First-principles data

- Na7O2Cl3 in I4/mmm: DD-r2SCANH excess of the least direct gap over the band gap by DD-r2SCANH 0.00 eV
- L21 Ni2MnIn: DFT (PBE) volume 13.9 Å³/atom; vs observed: volume 13.96 Å³/atom (diffraction)
- Nd4CdS5F4 in P4/nmm: DFT (PBEsol) density 6.15 g/cm³
- ordered Cs0.5Rb0.5Au in P-3m1: DFT (PBE) density 5.29 g/cm³, energy above competing phases 34 meV/atom, cohesive energy 2.16 eV/atom